Calculated properties

| Compound | Space group | System | Theory | Result | experimental value |
|---|---|---|---|---|---|
| ScAlTe₃ | Ama2 | - | r²SCAN+rVV10 | mean atomic volume 33.4 Å^3/atom | - |
| BaMgRu₂Ge₂ | P4mm | - | r²SCAN | absorption cross section per unit volume of a small sphere in water from 400 to 700 nm 17 μm²/μm³; absorption cross section per unit volume of a small sphere in water from 700 to 1350 nm 6.6 μm²/μm³ | - |
| BaBi₂Al₂O₇ | R32 | +0.75% isotropic strain within the (0001) plane | r²SCAN | mean atomic volume 17.9 Å^3/atom | - |
| rock-salt SrO | Fm-3m | -1.6% biaxial strain in the (001) plane | LDA | ε_s 18.0 | unstrained SrO (Fm-3m): static permittivity 13.3 (273 K, dielectric measurement at 2 MHz) |